Calculated properties

Crystal  Symmetry  System  Theory  Remark  Result  experiment
orthorhombic MoHf2  #63  +2% axial strain in the [010] direction  HSE06  -  lowest zone-center optical phonon frequency (negative if imaginary) 73.14 cm^-1  -
Sr4OI6  P63mc  -  r²SCAN and r²SCAN+rVV10  -  wavenumber of the highest-lying longitudinal polar phonon 369 cm^-1  -
tetragonal Rh4ScLa2Sb3  #115  -  r2SCAN  -  logarithmic volume derivative of the magnetic moment 4.04; B 116 GPa  -
tetragonal SnAl4SiTe2  #82  -  r²SCAN-L  -  hole conductivity effective mass (directional harmonic mean) 0.253 m_e  -
cubic InAuMgSc  #216  -  r2SCAN  -  elastic stiffness constant C11 96.3 GPa; elastic stiffness constant C12 76.3 GPa; elastic stiffness constant C44 54.3 GPa  -
Sc3CoC4 on AlGaN2(0001)  -  -  r2SCAN  -  interfacial energy γ 0.39 J m⁻²  -
Cs2InScS4  P-3m1  -  r2SCAN  -  ΔEf -1.5 eV atom⁻¹  -
orthorhombic PtTa5  #65  -  HSE06  -  volume 17 Å^3/atom  -
triclinic C6H6AgN3O5  #2  -  r²SCAN+rVV10  -  effective mass of conduction electrons along a direction inclined 3° to the reciprocal lattice vector a* 1.6 m_e; conduction-band effective mass at 5° to the b direction 6.9 m_e; electron effective mass at 4° from c* 14 m_e  -
orthorhombic IrPb2KO6  #58  -  r2SCAN  -  average volume of potassium atoms by Bader partitioning 18.5 Å³; average volume of lead atoms by Bader partitioning 19.9 Å³; average volume of iridium atoms by Bader partitioning 11.0 Å³; average volume of oxygen atoms by Bader partitioning 13.4 Å³  -
monoclinic C24H18Cu2I2N4O3  #5  -  r²SCAN+rVV10  -  average partial charge on nitrogen by Bader partitioning -1.32 e; average partial charge on hydrogen by Bader partitioning 0.12 e; average partial charge on copper by Bader partitioning 0.46 e; average partial charge on carbon by Bader partitioning 0.28 e; average partial charge on oxygen by Bader partitioning -1.21 e; average partial charge on iodine by Bader partitioning -0.46 e  -
monoclinic LaSeS  #14  -  HSE06  -  calculated direct band gap 1.59 eV; calculated band gap in the presence of spin-orbit coupling 0.30 eV  -
rhombohedral Hg6CdTe7  #160  -  PBEsol  -  lowest zone-center optical phonon frequency (negative if imaginary) 13.32 cm^-1  -
monoclinic Au3Ag2S3  #5  -  r²SCAN+rVV10  -  compression modulus 43 GPa  -
tetragonal Zn5Cu4Fe  #123  -  r2SCAN  -  Fe 3d contribution to N(EF) in states per eV per Fe atom 0.72; Cu 3d contribution to N(EF) in states per eV per Cu atom 0.070; Zn 3d contribution to N(EF) in states per eV per Zn atom 0.008  -
C6H4INS2  P212121  -  r²SCAN+rVV10  -  energy above the convex hull 327 meV/atom; E_coh per atom 4.74 eV atom⁻¹; mass density 2.37 g cm⁻³; spin-orbit-corrected formation energy per atom 0.114 eV atom⁻¹  -
trigonal InPbCsCl6  #149  -  r²SCAN + spin-orbit coupling  -  hole-band spin splitting 19 meV; conduction-band spin splitting Δc 0.00 meV  -
triclinic Mo5FeMg4Sr10O30  #2  -  r²SCAN+U  -  distance between the nearest molybdenum and oxygen atoms 1.89 angstrom; distance between the nearest iron and oxygen atoms 2.04 angstrom; distance between the nearest magnesium and oxygen atoms 2.05 angstrom; distance between the nearest strontium and oxygen atoms 2.59 angstrom  -
BaGaSi  Pmmm  -  HSE06  -  calculated band-gap energy 0.0 eV  -
rhombohedral Mn7W6  #166  -  r2SCAN  -  elastic stiffness constant C11 351 GPa; elastic stiffness constant C12 86.5 GPa; elastic stiffness constant C13 94.1 GPa; elastic stiffness constant C33 437 GPa; elastic stiffness constant C44 114 GPa; elastic stiffness constant C14 3.1 GPa  -
monoclinic Cs5F4Cl  #12  -  r2SCAN  -  average electron effective mass 0.42 m_e  -
CeVO4  I41/amd  -  revPBE+D3  -  volume 14 Å^3/atom  volume 14.73 Å³/atom (diffraction)
orthorhombic SnSrBa2O  #74  valence-band holes  HSE06 + spin-orbit coupling  -  (PF/τ)_max (600 K, abs(S) ≥ 100 μV/K) 8.3 ×10¹⁰ W/(m K² s); (PF/τ)_max (900 K, abs(S) ≥ 100 μV/K) 15 ×10¹⁰ W/(m K² s)  -
PbSe(100) [Fm-3m] with a GdVO4(110) [I4_1/amd] overlayer  -  -  r²SCAN+rVV10 with HSE06 band edges  4f levels left out  valence band offset (GdVO4 relative to PbSe) -4.08 eV  -